The ionization energy is 496 kJ/mol for Na, 738 kJ/mol for Mg, 578 kJ/mol for Al, 787 kJ/mol for Si, 1012 kJ/mol for P and 1000 kJ/mol for S.